* InAl2P2Sb (P3m1): GGA-PBEsol C33 126.8 GPa, C44 22.75 GPa, Poisson's ratio ν_H in the Hill approximation 0.318, Vickers hardness (empirical model) 3.906 GPa, aggregate compressional wave velocity V_P 4.930 km/s, transverse sound velocity v_t of the polycrystalline aggregate 2.548 km/s
* CsCaLuF6 (F-43m): r²SCAN calculated density 4.46 g cm⁻³, atomization energy per atom 5.37 eV/atom
* rock-salt RbBr (Fm-3m): HSE06@PBE calculated lowest direct bandgap 5.474 eV; vs experiment: band gap = 7.4 eV (rocksalt)
* MnSO4 (Cmcm): r2SCAN+U V/N 12.2 Å³/atom; vs experiment: volume = 12.09 Å³/atom (diffraction)